Values from experiment

Q: What volume of the unit cell has been measured for YSiAu (P63mc, 6 atoms per cell, diffraction)?
A: 120.2 Å³.